crystal  symmetry  case  method  result  experiment
CaRhIn5  P4/mmm, No. 123  -  r2SCAN  calculated band gap 0.0 eV  -
B2 ScAg  Pm-3m, No. 221  -  r2SCAN  volume 20 Å³ per atom  volume 19.86 Å³/atom (diffraction)
ZrSn3S8  R-3m, No. 166  Se_S center (next to 3 Sn), site fraction 1/16  PBE0@PBE  calculated widest gap near the Fermi level 2.193 eV; calculated gap between filled and empty levels 2.193 eV  -
AlBPSb  P3m1, No. 156  under 12 GPa  PET-MAD-S 1.6 (machine-learned potential)  volume 17 Å³ per atom  -